Calculated properties

DFT (r2SCAN) predicts that Ti10AlSb5 [I422] has a mean atomic volume of 18.1 A^3/atom.

DFT (r2SCAN) gives ordered Na2AgAs0.5P0.5 [Amm2, no. 38] a mean atomic volume of 22.1 A^3/atom.

DFT (r2SCAN) predicts that In5Rh6Sc [Cmmm, no. 65] has a mean atomic volume of 16.4 A^3/atom.

vdW-DF-cx gives ScSF [P4/nmm, no. 129] a mean atomic volume of 13.5 A^3/atom.

r2SCAN+rVV10 predicts that Zn9P2Se6 [Imm2, no. 44] has a mean atomic volume of 21.2 A^3/atom.

DFT (r2SCAN) predicts that ordered Mg0.25Hg0.25Zn0.5Te [P3m1, no. 156] ((0001) in-plane biaxial strain of -3%) has a mean atomic volume of 30.3 A^3/atom.

MS-PBEl gives B2 RuV [Pm-3m, no. 221] (pressurized to 12 GPa) a mean atomic volume of 12.8 A^3/atom. Experiment gives RuV (Pm-3m) at ambient pressure a volume of 13.50 Å³/atom (diffraction).

BEEF-vdW predicts that MgPb3S4 [R-3m, no. 166] has a mean atomic volume of 25.2 A^3/atom.